DFT (r2SCAN) gives tetragonal Y3Pd12Al (space group P4/mmm) an energy above hull (E_hull) of 19 meV atom⁻¹, an energy of cohesion of 4.88 eV atom⁻¹, a N(E_F) of 0.54 per eV per atom, an unenhanced Sommerfeld coefficient γ of 20.5 mJ/(mol K²) and a ρ_calc of 9.87 g/cm3.
DFT (r2SCAN) predicts that tetragonal Mg2CuGaS4 (space group I-42m) has a lowest optical phonon frequency at Γ (imaginary shown as negative) of 89.64 cm-1, an isotropically averaged linear thermal expansion coefficient (TEC) at 300 K of 6.815 ppm/K, a macroscopic Grüneisen parameter at 300 K of 0.805, a C_P(T = 300 K) of 177.52 J/(mol K) and an entropy S at T = 298.15 K of 221.36 J/(mol K).
r²SCAN+rVV10 gives hexagonal MnTe a heat capacity at constant volume (50 K) of 23.6 J/(mol K), a heat capacity at constant volume (100 K) of 40.0 J/(mol K), a heat capacity at constant volume (200 K) of 47.0 J/(mol K), a heat capacity at constant volume (298 K) of 48.6 J/(mol K), a heat capacity at constant volume (600 K) of 49.6 J/(mol K) and a heat capacity at constant volume (1000 K) of 49.8 J/(mol K). Experiment gives MnTe (P63/mmc) a heat capacity of 17.4 cal/(mol K) (298 K).
DFT (r2SCAN) predicts that CrNi9Sb2 (space group P4/mmm) has an energy above hull (E_hull) of 37 meV atom⁻¹, an energy of cohesion of 4.25 eV atom⁻¹, a N(E_F) of 0.72 per eV per atom, an unenhanced Sommerfeld coefficient γ of 20.4 mJ/(mol K²), a ρ_calc of 9.45 g/cm3 and a spin-orbit-corrected formation energy per atom of -0.045 eV atom⁻¹.
first-order quasi-harmonic phonons in HSE06 (with r²SCAN's k-mesh correction) predicts that chalcopyrite LiGaTe2 (space group I-42d) has an orientationally averaged CLTE at T = 300 K calculated with HSE06 of 12.2 ppm/K, a Grüneisen γ (300 K, HSE06) of 0.82, a rate of pressure rise with temperature at constant volume (HSE06, 300 K) of 1.05 MPa/K, a HSE06 bulk modulus (Reuss average) at 300 K of 28.1 GPa, a HSE06 isobaric heat capacity at 300 K of 94.0 J/(mol K) and a V(300 K) from first-order QHA with HSE06 of 30.47 Å^3/atom. When it is measured, the linear thermal expansion coefficient is 9.8 10⁻⁶/K (chalcopyrite, 303 to 563 K, variable-temperature powder XRD).
r²SCAN+rVV10 predicts that In2BiAs (space group I-42d) has a phonon entropy S_ph(50 K) of 37.6 J/(mol K), a phonon entropy S_ph(100 K) of 80.4 J/(mol K), a phonon entropy S_ph(200 K) of 140.0 J/(mol K), a phonon entropy S_ph(298 K) of 177.6 J/(mol K), a phonon entropy S_ph(600 K) of 246.0 J/(mol K) and a phonon entropy S_ph(1000 K) of 296.8 J/(mol K).
PBEsol+DMFT gives trigonal ordered Mo0.5W0.5Al5 (space group P312) a Sommerfeld coefficient γ of 2.442 mJ/(mol K²).
PBEsol+DMFT gives RuPt7 (space group Fm-3m) a Sommerfeld coefficient γ of 37.512 mJ/(mol K²).